Computed values

SrZnSn2 in P21/m | r2SCAN meta-GGA | V/N: 27.3 Å^3/atom
vacancy-ordered double perovskite Rb2SeBr6, +1.2% uniaxial strain along [111] | r2SCAN meta-GGA | V/N: 33.5 Å^3/atom
cadmium mercury zinc selenide CdHgZn2Se4 in P-42m | PET-MAD-S 1.6 (machine-learned potential) | V/N: 25.8 Å^3/atom
BaMgAg2V2O8 in P-3, +0.75% uniaxial strain along [1-100] | HSE12s | V/N: 13.5 Å^3/atom
MgZrIrIn intermetallic in F-43m, -1.5% uniaxial strain along [110] | MS2 | V/N: 17.6 Å^3/atom
NaCmTe2 in R-3m | r2SCAN+rVV10 | V/N: 32.1 Å^3/atom
titanium nickel boride TiNiB4 in P6/mmm | r2SCAN meta-GGA | V/N: 7.9 Å^3/atom
magnesium beryllium nitride MgBe2N2 in P-3m1 | r2SCAN+rVV10 | V/N: 7.5 Å^3/atom; vs lab value: volume 7.70 Å³/atom (diffraction)